Simulation summary

Compound & Space group & Functional & Remark & Result & expt. \\
\hline
tetragonal Lu2V2O7 & I-4m2, No. 119 & DFT-PBEsol & - & largest local moment 0.77 μ_B; magnetic polarization J 0.19 T; magnitude of the spin polarisation of the Fermi-level density of states 100 %; ferromagnetic stabilization energy relative to the lowest competing magnetic order 16 meV per magnetic atom & Lu2V2O7 (Fd-3m): ordered moment 0.97 μB (powder, for V, 5 K, SQUID saturation moment per V), net moment 0.176 μB/atom (at 5 K, by magnetisation measurements, on a polycrystal) \\
rhombohedral Nd6OsO12 & R-3, No. 148 & DFT-r2SCAN & 4f moments left out; the magnetic order is undecided & largest local moment 0.91 μ_B; magnetic polarization J 0.08 T; ferromagnetic stabilization energy relative to the lowest competing magnetic order 1 meV per magnetic atom & - \\
monoclinic GeIr2O7 & P21/c, No. 14 & r2SCAN+rVV10 & - & largest local moment 0.33 μ_B; magnetic polarization J 0.00 T; magnitude of the spin polarisation of the Fermi-level density of states 0.00 %; ferromagnetic stabilization energy relative to the lowest competing magnetic order -10 meV per magnetic atom & - \\
orthorhombic Mn4Co2Po & Cmcm, No. 63 & DFT-r2SCAN & - & largest local moment 3.66 μ_B; magnetic polarization J 0.00 T; magnitude of the spin polarisation of the Fermi-level density of states 0.00 %; ferromagnetic stabilization energy relative to the lowest competing magnetic order -92 meV per magnetic atom & - \\
monoclinic PuNbO4 & C2/c, No. 15 & DFT-r2SCAN & - & largest local moment 4.41 μ_B; magnetic polarization J 0.00 T; ferromagnetic stabilization energy relative to the lowest competing magnetic order -2 meV per magnetic atom & - \\
orthorhombic Au2RuMoO6 & Cmmm, No. 65 & DFT-r2SCAN & - & largest local moment 0.55 μ_B; magnetic polarization J 0.00 T; magnitude of the spin polarisation of the Fermi-level density of states 0.00 %; ferromagnetic stabilization energy relative to the lowest competing magnetic order -28 meV per magnetic atom & - \\
FePt2 & Immm & DFT-r2SCAN & - & largest local moment 3.38 μ_B; magnetic polarization J 1.04 T; magnitude of the spin polarisation of the Fermi-level density of states 22 %; ferromagnetic stabilization energy relative to the lowest competing magnetic order 66.9 meV per magnetic atom & - \\
cubic Mg2CoH4 & Fd-3m, No. 227 & DFT-r2SCAN & - & largest local moment 1.37 μ_B; magnetic polarization J 0.21 T; magnitude of the spin polarisation of the Fermi-level density of states 78 %; ferromagnetic stabilization energy relative to the lowest competing magnetic order 82 meV per magnetic atom & - \\
cubic GdFe2 & Fd-3m, No. 227 & DFT-PBEsol & - & largest local moment 7.20 μ_B; magnetic polarization J 1.06 T; magnitude of the spin polarisation of the Fermi-level density of states 5 %; ferromagnetic stabilization energy relative to the lowest competing magnetic order -86 meV per magnetic atom & saturation magnetisation 0.51 T (MgCu2 type, 298 K) \\
orthorhombic WMn2B4 & Imm2, No. 44 & DFT-r2SCAN & - & largest local moment 2.84 μ_B; magnetic polarization J 0.99 T; magnitude of the spin polarisation of the Fermi-level density of states 15 %; ferromagnetic stabilization energy relative to the lowest competing magnetic order 21 meV per magnetic atom & - \\
orthorhombic Rb2RuO4 & Pnma, No. 62 & DFT-r2SCAN & - & largest local moment 0.79 μ_B; magnetic polarization J 0.00 T; ferromagnetic stabilization energy relative to the lowest competing magnetic order -4 meV per magnetic atom & - \\
tetragonal BaNbN2 & P4/nmm, No. 129 & DFT-r2SCAN & - & largest local moment 0.08 μ_B; magnetic polarization J 0.00 T; magnitude of the spin polarisation of the Fermi-level density of states 0.00 %; ferromagnetic stabilization energy relative to the lowest competing magnetic order -10 meV per magnetic atom & - \\